Simulation summary

CoNi₃ (I4/mmm), (100) face, 5.2 Å thick; PBEsol; calculated VBM–CBM gap 0.00 eV
LuTl3 (Pm-3m), on the lattice of LuIn3; LDA; calculated VBM–CBM gap 0.00 eV
KLaHfTiO6 (F-43m), at 8 GPa; HSE03; calculated VBM–CBM gap 3.69 eV
Y(OH)F₂·H₂O (P2₁/c); DD-r2SCANH with spin-orbit coupling; calculated VBM–CBM gap 10.05 eV
Li2GeO3 (C2/c); PBE0; calculated VBM–CBM gap 7.29 eV; vs observed: Li2GeO3 (Cmc21): optical gap = 6.0 eV
B2 PdCu (Pm-3m), +3% biaxial strain in the (110) plane, other dimensions held; LDA; calculated VBM–CBM gap 0.00 eV; vs observed: unstrained PdCu (Pm-3m): band gap = 0 eV (metallic, no gap)
IrTeI (P21/m); HSE06; calculated VBM–CBM gap 1.38 eV
dolomite CaMg(CO3)2 (R-3); HSE06; calculated VBM–CBM gap 7.21 eV
Na₂ScInBr₆ (C2/m); HSE06; calculated VBM–CBM gap 2.48 eV
CaTiN₂ (Pmmn); evGW0; calculated VBM–CBM gap 2.22 eV
MgSnSb₂ (R3m); PBEsol; calculated VBM–CBM gap 0.00 eV
zinc-blende ZnSe (F-43m), +1% biaxial strain in the (111) plane; GW (G0W0@PBE); calculated VBM–CBM gap 2.25 eV; vs observed: unstrained ZnSe (zincblende, F-43m): band gap = 2.7 eV (298 K)